Computed values

We ran r2SCAN on Ag2InSeS2 (space group Cc) (+1% biaxial strain in the (001) plane) and found that its calculated energy gap is 0.00 eV.
We ran HSE06 on tetragonal ordered Al₀.₅In₀.₅N (space group P-4m2) (uniaxial ε_[100] = +3%, ε_⊥ = 0) and found that its calculated direct band gap is 2.010 eV. As measured, Al0.5In0.5N (alloy, wurtzite, P63mc) has an optical gap of 2.56 eV (film, sputtered on sapphire, degenerate n-type 10^20-10^21 cm-3, Burstein-Moss shifted).
When orthorhombic AgZnGaTe₃ (space group C222₁) is calculated with r2SCAN+rVV10, the shear modulus is 20 GPa and the Young's modulus E is 53 GPa.
When A15 Mo₃Pt (under an applied pressure of 5 GPa) is calculated with EAM (force field), the atomic volume is 15.7 Å³/atom. In the lab, Mo3Pt (Pm-3n) at ambient pressure shows a volume of 15.50 Å³/atom (diffraction).
We ran r2SCAN on monoclinic Ca₈Pd₂Sn (space group C2/m) and found that its shear modulus is 8.9 GPa, its Young's modulus E is 24.5 GPa, its Poisson's ratio is 0.37, its crystallographic density D_x is 3.16 g/cc, its bulk modulus is 30.7 GPa and its universal elastic anisotropy (A_U) is 16.
We ran r2SCAN on cubic MnNiCuIn (space group F-43m) and found that its ω_p is 6.87 eV, its v_F,rms is 7.77 ×10⁵ m/s, its bulk resistivity × electron mean free path is 8.68 ×10⁻¹⁶ Ω m² and its current spin polarisation P is 48 %.
When the tetragonal Al₂SiSe(1 1 0) surface (space group I-42d) (film thickness 10.1 Å) is calculated with PBEsol, the surface ionization energy is 5.14 eV.
We ran r2SCAN on tetragonal SrAg₆Ga₂ (space group P4/mmm) and found that its Sr 4d projected DOS at the Fermi level (states/eV per Sr atom) is 0.49, its Ag 4d projected DOS at the Fermi level (states/eV per Ag atom) is 0.053, its Ga 4s projected DOS at the Fermi level (states/eV per Ga atom) is 0.050 and its Ga 4p projected DOS at the Fermi level (states/eV per Ga atom) is 0.70.
We ran r2SCAN+rVV10 on Pt(001) on Re-ended ReB2(0001) (rhenium diboride structure) and found that its W_sep is 5.44 J/m2, its adhesion work (no more than twice the surface energy of the metal) is 5.00 J/m2, its wetting angle θ is 0 ° and its metal–substrate distance is 2.06 Å.
When monoclinic LiCu₂Cd₄Ga₃S₁₀ (space group C2) is calculated with r2SCAN, the magnetization M is 0.00 μ_B/atom.
We ran optB88-vdW on tetragonal FeCo₂Al₄ (space group I4/mmm) and found that its average DOS within approximately ±0.2 eV of the Fermi level is 0.436 states/eV per atom, its spin polarization near E_F is 9.98 % and its largest single-site spin moment (m_max) is 0.138 Bohr magnetons.
We ran r2SCAN on Pt4AgZn5 (space group P4/mmm) and found that its product of resistivity and electron mean free path along the least favourable axis is 12.9 ×10⁻¹⁶ Ω m².